Simulation summary

At the r²SCAN level, BaAl3Si (space group I4mm) shows an energy above hull of 48 meV/atom, a cohesive energy of 3.77 eV/atom, a states at Fermi level of 0.31 per eV per atom, an unenhanced Sommerfeld coefficient of 3.70 mJ/(mol K²) and a density of 3.64 g/cm³.

At the r2SCAN+rVV10 level, 1T-PtSe2 (space group P-3m1) shows a volume at 300 K of 21.36 Å³/atom, a density at 300 K of 9.15 g/cm³, a heat capacity at constant pressure at 300 K of 71.1 J/(mol K) and a specific heat at 300 K of 0.202 J/(g K). Measurements on PtSe2 (P-3m1) find a volume of 20.18 Å³/atom (diffraction) and a density of 9.53 g/cm³.

According to r²SCAN, MnIr2 (space group Cm) has an energy above hull of 46 meV/atom, a cohesive energy of 6.10 eV/atom, a states at Fermi level of 0.64 per eV per atom, an unenhanced Sommerfeld coefficient of 4.56 mJ/(mol K²), a density of 17.36 g/cm³ and a formation energy with spin-orbit coupling of -0.280 eV/atom.

At the PBEsol+DMFT level, Co4Ag2AlSn (space group P4/mmm) (superlattice, 1/1 stacking) shows an electronic heat capacity coefficient γ of 66.552 mJ/(mol K²).

According to r2SCAN+rVV10, Y4SnTeSe2 (space group P2/m) has an energy above hull of 26 meV/atom, a cohesive energy of 5.26 eV/atom, a states at Fermi level of 0.34 per eV per atom, an unenhanced Sommerfeld coefficient of 6.40 mJ/(mol K²), a density of 5.93 g/cm³ and a formation energy with spin-orbit coupling of -1.664 eV/atom.

At the r2SCAN+rVV10 level, Pt2Se3 (space group R-3m) shows a vibrational entropy (50 K) of 19.0 J/(mol K), a vibrational entropy (100 K) of 59.5 J/(mol K), a vibrational entropy (200 K) of 127.5 J/(mol K), a vibrational entropy (298 K) of 173.5 J/(mol K), a vibrational entropy (600 K) of 258.0 J/(mol K) and a vibrational entropy (1000 K) of 321.5 J/(mol K).

At the r²SCAN level, ThPd6Hg (space group P4/mmm) shows an energy above hull of 0.0 meV/atom, a cohesive energy of 4.48 eV/atom, a states at Fermi level of 0.39 per eV per atom, an unenhanced Sommerfeld coefficient of 7.36 mJ/(mol K²), a density of 12.84 g/cm³ and a formation energy with spin-orbit coupling of -0.619 eV/atom.

According to r2SCAN+rVV10, melt-quenched amorphous germanium-tellurium-selenium (23 at.% Ge, 9 at.% Te and 68 at.% Se) (remark: a learned potential made the glass) has a vibrational entropy at 300 K of 5.03 k_B per atom and a zero-point energy of 26.9 meV/atom.

At the r2SCAN+rVV10 level, CuMnIn2Te4 (space group I-42m) shows an energy above hull of 104 meV/atom, a cohesive energy of 3.18 eV/atom, a states at Fermi level of 0.41 per eV per atom, an unenhanced Sommerfeld coefficient of 7.76 mJ/(mol K²), a density of 5.57 g/cm³ and a formation energy with spin-orbit coupling of -0.307 eV/atom.

According to PBEsol+DMFT at 600 K with a fixed double counting, Co2NiCu5 (space group R-3m) (double counting: fixed, bands: pbesol, kelvin: 600) has a magnetic ions' share of the states at the poorer edge of the gap by DMFT, taken as 0 if there is no gap or a wide band sets it of 0.00 % and an electronic heat capacity coefficient by DMFT of 90.4 mJ/(mol K²).

At the r²SCAN level, MgZnIn2 (space group R-3m) shows an energy above hull of 101 meV/atom, a cohesive energy of 2.00 eV/atom, a states at Fermi level of 0.31 per eV per atom, an unenhanced Sommerfeld coefficient of 2.92 mJ/(mol K²) and a density of 6.04 g/cm³.

According to PBEsol+DMFT, WC-type NbN (space group P-6m2) (-3% uniaxial strain along [11-20]) has an electronic heat capacity coefficient γ of 0.278 mJ/(mol K²). When unstrained NbN (phase not stated) is measured, the Sommerfeld coefficient is 2.6 mJ/(mol K²) (low-temperature specific heat).

At the PBEsol+DMFT level, NiZn2Al6 (space group P-62m) shows an electronic heat capacity coefficient γ of 7.083 mJ/(mol K²).

According to r2SCAN+U, K2CuCoF6 (space group P4/mmm) has an energy above hull of 15 meV/atom, a states at Fermi level of 0.10 per eV per atom, an unenhanced Sommerfeld coefficient of 2.4 mJ/(mol K²) and a density of 3.96 g/cm³.

At the r²SCAN level, La4AuZn3 (space group P4/mmm) shows an energy above hull of 11 meV/atom, a cohesive energy of 3.41 eV/atom, a states at Fermi level of 0.90 per eV per atom, an unenhanced Sommerfeld coefficient of 17.04 mJ/(mol K²), a density of 7.42 g/cm³ and a formation energy with spin-orbit coupling of -0.465 eV/atom.

At the r²SCAN level, HfAl2Ge (space group I4/mmm) shows an energy above hull of 33 meV/atom, a cohesive energy of 4.74 eV/atom, a states at Fermi level of 0.36 per eV per atom, an unenhanced Sommerfeld coefficient of 3.36 mJ/(mol K²), a density of 7.50 g/cm³ and a formation energy with spin-orbit coupling of -0.383 eV/atom.

At the PBEsol+DMFT level, SrCa3Rh4Sn4 (space group I4mm) shows an electronic heat capacity coefficient γ of 19.36 mJ/(mol K²).

According to PBEsol+DMFT, TiW2Al6 (space group C222) (12 GPa) has an electronic heat capacity coefficient γ of 19.485 mJ/(mol K²).

According to r²SCAN, SnPb2SiO8 (space group C2/m) has a lowest optical phonon at the zone centre (negative if imaginary) of 68.94 cm⁻¹, a mean linear thermal expansion coefficient at 300 K of 5.492 10⁻⁶/K, a mean Grüneisen parameter at 300 K of 1.104, a heat capacity at constant pressure at 300 K of 225.0 J/(mol K) and an entropy at 298.15 K of 223.9 J/(mol K).

According to r²SCAN, La2YAl3 (space group Cmmm) has an energy above hull of 73 meV/atom, a cohesive energy of 4.19 eV/atom, a states at Fermi level of 0.33 per eV per atom, an unenhanced Sommerfeld coefficient of 4.68 mJ/(mol K²) and a density of 4.72 g/cm³.

At the PBEsol+DMFT level, WC-type MoN (space group P-6m2) shows an electronic heat capacity coefficient γ of 3.002 mJ/(mol K²).

At the r²SCAN level, Ta4FeB (space group P4/mcc) shows an energy above hull of 86 meV/atom, a cohesive energy of 7.37 eV/atom, a states at Fermi level of 0.49 per eV per atom, an unenhanced Sommerfeld coefficient of 6.96 mJ/(mol K²), a density of 14.88 g/cm³ and a formation energy with spin-orbit coupling of -0.266 eV/atom.

At the harmonic phonons in HSE06 (as a correction to r2SCAN's) level, ScAlO3 perovskite (space group Pnma) shows a vibrational entropy at 298 K by HSE06 of 66.5 J/(mol K), a harmonic heat capacity at 298 K by HSE06 of 86.5 J/(mol K), a ratio of the lowest phonon gap's upper edge to its lower (1 if there is no gap) by HSE06 of 1, a highest phonon at Γ without the LO shift by HSE06 of 732 cm⁻¹, a most imaginary phonon (negative, or 0 if there is none) by HSE06 of 0 cm⁻¹ and a lowest optical phonon at Γ (negative if imaginary) by HSE06 of 147 cm⁻¹.

At the PBEsol+DMFT level, Pd4Ag (space group C2/m) shows an electronic heat capacity coefficient γ of 21.540 mJ/(mol K²).

At the r²SCAN level, La2MgAg4Zn3 (space group P-4m2) shows an energy above hull of 60 meV/atom, a cohesive energy of 2.80 eV/atom, a states at Fermi level of 0.69 per eV per atom, an unenhanced Sommerfeld coefficient of 16.2 mJ/(mol K²) and a density of 7.15 g/cm³.

According to r2SCAN+rVV10, Ti2TaS6 (space group P-31m) has an energy above hull of 0.0 meV/atom, a cohesive energy of 5.49 eV/atom, a states at Fermi level of 0.40 per eV per atom, an unenhanced Sommerfeld coefficient of 8.55 mJ/(mol K²), a density of 4.47 g/cm³ and a formation energy with spin-orbit coupling of -1.420 eV/atom.

At the r²SCAN level, Ba3Sr4Ca5 (space group P-1) shows an energy above hull of 60 meV/atom, a cohesive energy of 1.93 eV/atom, a states at Fermi level of 1.00 per eV per atom, an unenhanced Sommerfeld coefficient of 28.3 mJ/(mol K²) and a density of 2.47 g/cm³.

At the PBEsol+DMFT level, Rh3MgIn2 (space group P-3m1) shows an electronic heat capacity coefficient γ of 3.900 mJ/(mol K²).

According to r²SCAN, La4NiSn3 (space group Pmm2) has an energy above hull of 135 meV/atom, a cohesive energy of 4.46 eV/atom, a states at Fermi level of 0.76 per eV per atom, an unenhanced Sommerfeld coefficient of 14.40 mJ/(mol K²), a density of 6.65 g/cm³ and a formation energy with spin-orbit coupling of -0.695 eV/atom.

At the PBEsol+DMFT level, AlB2-type TiB2 (uniaxial strain ε = -1.5% along [11-20]) shows an electronic heat capacity coefficient γ of 1.071 mJ/(mol K²). In experiments on unstrained TiB2 (P6/mmm), the Sommerfeld coefficient is 1.08 mJ/(mol K²).

At the r²SCAN level, ZrZn12 (space group I4/mmm) shows an energy above hull of 0.0 meV/atom, a cohesive energy of 1.95 eV/atom, a states at Fermi level of 0.27 per eV per atom, an unenhanced Sommerfeld coefficient of 8.2 mJ/(mol K²) and a density of 7.68 g/cm³.

According to r²SCAN, TaWAs2 (space group Imm2) has a lowest optical phonon at the zone centre (negative if imaginary) of 119.5 cm⁻¹, a mean linear thermal expansion coefficient at 300 K of 6.214 10⁻⁶/K, a mean Grüneisen parameter at 300 K of 1.610, a heat capacity at constant pressure at 300 K of 94.80 J/(mol K) and an entropy at 298.15 K of 126.00 J/(mol K).